Calculated properties

Rb6Ba3P4S16 (P-4) was studied in an estimate of Eu²⁺'s light (r2SCAN+U ΔSCF and a learned potential's force constants, scaled to measurement), where its predicted 5d → 4f emission energy E_em of Eu²⁺ equals 2.21 eV.

Within DFT (r2SCAN), Rb2CdTcBr6 (Fm-3m) is found to have a V/N of 33.4 Å3/atom.

Within optB86b-vdW, PdSi2Se5 (Amm2) is found to have a ρ_calc of 4.56 g/cm³ and a ΔE vs. competing phases of 36 meV/atom.

Re2Pt (Pnma) was studied in DFT (r2SCAN), where its V/N equals 14.7 Å3/atom.

ilmenite sodium antimonate (R-3) was studied in DFT (r2SCAN), where its m*_DOS,e equals 0.42 m_0, its effective electron mass m_n* in the direction of lowest mass equals 0.37 m_0, its effective electron mass m_n* in the direction of largest mass equals 0.57 m_0, its energy separation to the next conduction band at the CBM equals 3.31 eV, its m*_DOS,h equals 20.78 m_0 and its smallest principal effective mass of holes equals 9.12 m_0.

Within DFT (r2SCAN), LiAlC (R-3m) is found to have a V/N of 10.3 Å3/atom.

Zr3Ru4SnTe2 (P3m1) was studied in hybrid DFT (HSE06), where its theoretical direct band gap equals 1.31 eV.

Within r2SCAN+rVV10, Sc2RuSi2 (C2/m) is found to have a net magnetization of 0.00 μ_B/atom.

zinc blende cadmium(II) sulfide (F-43m) (+4.5% equibiaxial strain in (001), other strain components zero) was studied in DFT-PBEsol, where its energy relative to the unstrained structure equals 34.76 meV/atom and its mean biaxial stress (tension positive) equals 4.811 GPa.

Within MACE-MPA-0 (machine-learned potential), NiMo3 (P2/m) is found to have a min. optical phonon freq. at Γ (imag. as negative) of 55.23 cm-1.

Within DFT-PBEsol, Li2CN2 (I4/mmm) is found to have a min. optical phonon freq. at Γ (imag. as negative) of 287.8 cm-1.

Te2Cl (ditellurium chloride) (C2/m) was studied in r2SCAN+rVV10, where its formation energy equals -0.30 eV per atom.

Within r2SCAN+rVV10, YTe2S (Cmcm) is found to have a ρ_calc of 5.84 g/cm³, a ΔE vs. competing phases of 85 meV/atom, a cohesion energy of 4.39 eV per atom and a density of states at the Fermi level of 0.15 per eV per atom.

Within DFT (r2SCAN), LiPd2In (I4/mmm) is found to have an electrical resistivity of a square nanowire 8 nm wide at 300 K (r2SCAN) of 10.9 micro-ohm cm.

CdTi(BO3)2 (P63/m) was studied in DFT (r2SCAN), where its ΔE vs. competing phases equals 27 meV/atom.

Within hybrid DFT (HSE06), Ca2AlAsO6 (P21/c) is found to have a net magnetization of 0.00 μ_B/atom.

MgSbAsO6 (P312) was studied in DFT (r2SCAN), where its net magnetization equals 0.00 μ_B/atom.

Within DFT (r2SCAN), TiTaB4 (Immm) is found to have a net magnetization of 0.00 μ_B/atom.

Within r2SCAN+rVV10, Mn2SnS4 (Cmmm) is found to have a largest atom-resolved magnetic moment of 4.30 Bohr magnetons, a saturation magnetisation μ_0M_s of 0.00 T and an energy advantage of parallel spin alignment over the best alternative arrangement of -101 meV per magnetic atom.

Within HSE06+D3, PbBrF (P4/nmm) is found to have a theoretical electronic band gap of 3.54 eV.

Within r2SCAN+U+rVV10, K2CrF5 (P4/mmm) is found to have a ρ_calc of 2.85 g/cm³ and a ΔE vs. competing phases of 39 meV/atom.

Cs2KRhF6 (Fm-3m) was studied in r2SCAN+rVV10, where its formation energy equals -2.71 eV per atom.

In experiments on PbO (P4/nmm), the smallest direct gap is 2.84 eV (300 K, optical absorption) and the density is 9.3 g/cm³ (litharge (tetragonal)). Within hybrid DFT (HSE06), PbO (lead monoxide) (P4/nmm) is found to have a theoretical direct band gap of 2.82 eV, a ρ_calc of 8.32 g/cm³ and a ΔE vs. competing phases of -172 meV/atom.

Within DFT (r2SCAN), Ca5SiAs2 (Cmcm) is found to have a formation energy of -1.05 eV per atom.